Cs3BrCl2 (space group P-3m1) was studied in PBEsol, where its theoretical band gap equals 4.90 eV.
Within r²SCAN, orthorhombic B2Ti2Zn (space group Cmmm, no. 65) is found to have a theoretical band gap of 0.00 eV.
Within HSE06@PBE, ZnO (space group F-43m) (-1.2% biaxial strain in the (001) plane) is found to have a theoretical band gap of 2.44 eV. In experiments on unstrained ZnO (zinc blende, F-43m), the band gap is 3.27 eV.
Within GW (G0W0 from PBE), tetragonal ordered CdS0.5Te0.5 (space group P-4m2, no. 115) is found to have a theoretical band gap of 1.09 eV.
Within r2SCAN+rVV10, monoclinic thallium tetrachloroaurate (space group C2/c, no. 15) is found to have a theoretical band gap of 1.66 eV.
rhombohedral BaH6Pt (space group R-3m, no. 166) was studied in HSE06, where its theoretical band gap equals 3.74 eV.
rhombohedral CuPSSi (space group R3m, no. 160) was studied in HSE06, where its theoretical band gap equals 0.94 eV.
Within HSE06, monoclinic Ag3RbSeTe (space group C2/m, no. 12) is found to have a theoretical band gap of 0.76 eV.
Within GW (G0W0 from PBEsol), trigonal Al2AsGaP2 (space group P3m1, no. 156) (under biaxial strain of +2% in the (0001) plane) is found to have a theoretical band gap of 1.93 eV.
Within HSE06, monoclinic BiLaOSe2 (space group P2_1/m, no. 11) is found to have a theoretical band gap of 1.02 eV.
Within r2SCAN+rVV10, CaMg2Cl6 (space group R-3) is found to have a theoretical band gap of 6.13 eV.
Within HSE06, cubic LiMnSb (space group F-43m, no. 216) is found to have a theoretical band gap of 1.47 eV.
Within HSE06@PBE, bulk Janus 2H-MoSSe is found to have a theoretical band gap of 1.23 eV. As measured, MoSSe (P3m1) has a band gap of 1.96 eV (film, 1 layer, 13 K, scanning tunnelling spectroscopy).
Within HSE06@PBE, galena (lead(II) sulfide) is found to have a theoretical band gap of 0.73 eV. As measured, it has a band gap of 0.41 eV (powder, diffuse reflectance).
Within HSE06, tetragonal actinium oxybromide (space group P4/nmm, no. 129) is found to have a theoretical band gap of 5.37 eV.
Within MS2, trigonal As2BaCd2 (space group P-3m1, no. 164) (in the BaCd2P2 lattice) is found to have a theoretical band gap of 0.79 eV. In experiments on unstrained As2BaCd2 (P-3m1), the band gap is 0.73 eV (powder, photoluminescence).